DFT results

When β-Ca3N2 is calculated with HSE, the theoretical band gap is 1.7 eV. When Ca3N2 (α, anti-bixbyite, Ia-3) is measured, the band gap is 1.55 eV.
We ran HSE on Cu2V2O7 [C2/c, #15] and found that its theoretical band gap is 2.8 eV. Experimentally, Cu2V2O7 (C2/c) has a band gap of 1.91 eV (optical absorption edge).
We ran HSE on LiRh [P-6m2] and found that its theoretical band gap is 0.0 eV. Experimentally, it has a band gap of 0 eV (a metal, no gap).
When orthorhombic YCrO3 (uniaxial [100] strain of +1.6%, laterally clamped) is calculated with HSE (remark: not the ground state), the theoretical band gap is 4.0 eV.
When SnMoO4 [Cmmm, #65] is calculated with r²SCAN, the theoretical band gap is 0.2 eV.
When Ba2SrBi2 [P4/mbm] is calculated with HSE, the theoretical band gap is 0.0 eV.
When SrAu3Zn2 [Cmcm, #63] is calculated with r²SCAN, the theoretical band gap is 0.0 eV.
When Sc2Te5O13 [P-1, #2] is calculated with HSE, the theoretical band gap is 4.1 eV.
When KNiTiS3 [P2_1/m, #11] is calculated with HSE, the theoretical band gap is 1.1 eV.
We ran HSE on NaIn7As6Te2 [P-4m2, #115] and found that its theoretical band gap is 0.6 eV.
When InGaAlN3 [Pmm2, #25] (60% unlike-species pairs, Pmm2 ordering) is calculated with evGW@r2SCAN, the theoretical band gap is 2.4 eV.
When GeTe [Pnma] is calculated with r2SCAN+rVV10, the theoretical band gap is 0.3 eV. In experiments on GeTe (R3m), the optical gap is 0.5 eV.
We ran HSE on TlPbCeBr6 [P-31c, #163] and found that its theoretical band gap is 4.4 eV.
We ran HSE on NaWF6 [P-1, #2] and found that its theoretical band gap is 2.2 eV.
We ran HSE on Ti2V2CN3 [Imm2] and found that its theoretical band gap is 0.0 eV.
We ran HSE on Na3MnH7 [Fmm2, #42] and found that its theoretical band gap is 2.7 eV.
We ran r²SCAN on Ca2Ag4Zn3Al [P-4m2, #115] and found that its theoretical band gap is 0.0 eV.
We ran GGA-PBEsol on CdHgSi2P4 [I-4, #82] (at the lattice parameters of MgHgSi2P4) and found that its theoretical band gap is 1.2 eV.
We ran r²SCAN on a (11-20) film of Rb4BeP2 (about 9 Å thick (on the ordered crystal's own axes)) and found that its theoretical band gap is 0.6 eV.
We ran HSE on C15H14N2OS2 [P-1, #2] and found that its theoretical band gap is 3.0 eV.
When Al2PSb [R3m] (+1.2% biaxial strain in the (0001) plane) is calculated with HSE, the theoretical band gap is 1.0 eV.
When NiPS4 [P-1, #2] is calculated with HSE, the theoretical band gap is 1.6 eV.
When Ca4AgAu3 [Pmm2] is calculated with r²SCAN, the theoretical band gap is 0.0 eV.
When Rb2TlMgF5 [Immm, #71] is calculated with r²SCAN, the theoretical band gap is 4.7 eV.